Simulation summary

r2SCAN meta-GGA run on Sc2Pd3Al9 (C2/c) finished: density of states at the Fermi energy = 0.32 per eV per atom
r2SCAN meta-GGA run on Sr0.9Ca0.1WO4 (I41/a), random alloy finished: cell volume per atom = 14.5 Å³ per atom
HSE06 hybrid DFT run on wurtzite aluminium nitride, defect pair of a C atom occupying a N lattice site and an Y atom occupying an Al lattice site (CN–YAl) finished: pairing energy (Fermi level in the middle of the gap, positive means attraction) = -0.17 eV, pairing energy (Fermi level at the conduction band minimum, positive means attraction) = -0.17 eV, pairing energy (neutral defects, positive means attraction) = 0.63 eV
r2SCAN meta-GGA run on ThMo2Si2C (P4/mmm) finished: hyperbolic bandwidth = 0.00 eV, average interband ε₂ between 800 and 2500 nm = 33
r2SCAN+U run on Li3FeO2F2 (P2/c) finished: formation energy from the elements = -2.48 eV atom⁻¹
r2SCAN + SOC run on AgCd2GaTe4 (I-42m), holes (remark: The undoped crystal's own electrons and holes change the coefficient by 10 μV/K or more up to 10¹⁸ per cm³ at 900 K, and the second set's often at heavier doping and lower temperature too. Those values hang on the gap, and on giving electrons and holes the same relaxation time. r2SCAN usually makes a gap too narrow. HSE06 gives these bands a gap of 1.18 eV) finished: maximum S²σ/τ at room temperature = 5.6 ×10¹⁰ W/(m K² s), maximum S²σ/τ at 600 K = 17 ×10¹⁰ W/(m K² s), maximum S²σ/τ at 900 K = 30 ×10¹⁰ W/(m K² s)
r2SCAN+rVV10 run on BaRuInP (P4/nmm) finished: formation energy from the elements = -0.81 eV atom⁻¹
r2SCAN+rVV10 run on BaSn2Sb2 (R-3m) finished: αs (opaque sample) = 48 %, daylight transmittance of a 10 nm film = 13 %, hyperbolic bandwidth = 0.00 eV, average interband ε₂ between 800 and 2500 nm = 13
HSE06 hybrid DFT run on Fe5Co7Pt2 (C2/m), neutral Co antisite on the Fe site (CoFe) (next to 8 Co), 28 atoms per supercell finished: average DOS within approximately ±0.4 eV of the Fermi level = 0.350 states/eV per atom, spin polarization near the Fermi level = -36.30 %, net magnetic moment of the simulation cell (spin only) = 59.64 Bohr magnetons, largest single-site spin moment (m_max) = 3.333 Bohr magnetons
DFT (PBEsol) run on Hf2Ti4C3N (C2) finished: longitudinal sound speed in the polycrystalline material = 6.963 km s⁻¹, transverse sound velocity vt of the polycrystalline aggregate = 4.235 km s⁻¹, Debye temperature (elastic) = 597.2 K
r2SCAN meta-GGA run on NaFeI4 (I-4) finished: cell volume per atom = 45.8 Å³ per atom
optB88-vdW run on Ga3AlP2Sb2 (R3m) finished: computed band gap = 0.00 eV
r2SCAN+rVV10 with HSE06 band edges run on monoclinic Mg3P2O8(011)/hexagonal K3P(10-10) finished: valence band discontinuity ΔEv (positive if higher in the film) = -6.34 eV, conduction band discontinuity ΔEc (positive if higher in the film) = 0.03 eV
r2SCAN+rVV10 shifted to the HSE06 gap run on FrCeZnTe3 (Cmcm) finished: computed absorption edge offset above Eg = 0.95 eV, threshold energy for direct absorption of 10 per micrometer = 3.48 eV, direct absorption coefficient at 589 nm = 0.00 per μm, maximum theoretical PV efficiency for a 0.5-micrometer-thick absorber (direct absorption only) = 5.2 %
r2SCAN meta-GGA run on Lu3VO7 (C2/m) finished: cell volume per atom = 13.4 Å³ per atom
r2SCAN meta-GGA run on MgIrIn (Pmmm) finished: computed band gap = 0.00 eV
r2SCAN meta-GGA run on ZnSnTeO6 (P-31c) finished: hull distance = 47 meV atom⁻¹, cohesion energy = 4.10 eV atom⁻¹, theoretical density = 6.74 g/cm^3, formation energy per atom including spin-orbit coupling = -1.418 eV atom⁻¹
HSE06 hybrid DFT run on MgCo4O8 (C2/m) finished: computed band gap = 2.45 eV
r2SCAN+U run on Y2CoPdO6 (P21/c), temperature: 600 K finished: intragranular κ_lat along the a axis (grain size 100 nm) = 2.3 W/mK, single-grain lattice thermal conductivity κl (b axis, 100 nm grain) = 2.7 W/mK, lattice thermal conductivity along the c axis within a single 100 nm grain = 2.3 W/mK
r2SCAN meta-GGA run on Ba3DyRu2O9 (P63/mmc) finished: highest spin magnetic moment μ_spin in any atom-centred sphere with 4f moments left out = 1.36 Bohr magnetons, E(best non-AM order) − E(best AM order) = -92 meV per magnetic atom
r2SCAN meta-GGA run on yttrium oxyorthogermanate (Y2GeO5) (P21/c) finished: centre of the most intense infrared absorption band = 363 1/cm, IR intensity of the most intense mode = 706 km/mol, total infrared intensity = 5915 km/mol, largest ωLO among the polar modes = 851 1/cm
r2SCAN+rVV10 run on Cs2Rb2CaIn2As4 (Pccm) finished: shear modulus G = 8 GPa, tensile modulus = 20 GPa
r2SCAN+rVV10 run on C14H7NaO8 (P-1) finished: elastic constant C24 = 11.8 GPa, elastic constant C25 = -8.0 GPa, elastic constant C26 = -9.1 GPa, elastic constant C34 = 21.0 GPa, elastic constant C35 = -18.3 GPa, elastic constant C36 = -9.4 GPa
r2SCAN meta-GGA run on Pd3HgH (Pm-3m) finished: DOS at EF with SOC = 0.57 per eV per atom
HSE06 hybrid DFT run on CaMgIn (P4/nmm), at 3 GPa finished: average DOS within approximately ±0.2 eV of the Fermi level = 0.402 states/eV per atom
r2SCAN meta-GGA run on Nb6NiC4 (Cmcm) finished: average interband ε₂ between 800 and 2500 nm = 46
r2SCAN meta-GGA run on Sr2RhIrN2 (Pmmm) finished: shortest Ir–N bond length = 1.87 Å, shortest Rh–N bond length = 1.89 Å, shortest Sr–N bond length = 2.70 Å
r2SCAN meta-GGA run on TaV3C (C2/m) finished: B0 = 221 GPa
r2SCAN meta-GGA run on SrY2AgAu2In3 (Amm2) finished: C_abs/V of a small sphere in water (400–700 nm) = 17 μm²/μm³, C_abs/V of a small sphere in water (700–1350 nm) = 4.0 μm²/μm³
an estimate of Ce³⁺'s light (PBEsol ΔSCF and a learned potential's force constants, scaled to measurement) run on GdLu2H3O3 (Pnma) finished: estimated Ce³⁺ 5d→4f emission energy = 2.20 eV
r2SCAN+U run on MnZr2TaO8 (C2/m) finished: saturation magnetisation μ_0M_s = 0.32 T
HSE06 hybrid DFT run on Ni2Ge3O8 (C2/m) finished: computed band gap = 4.19 eV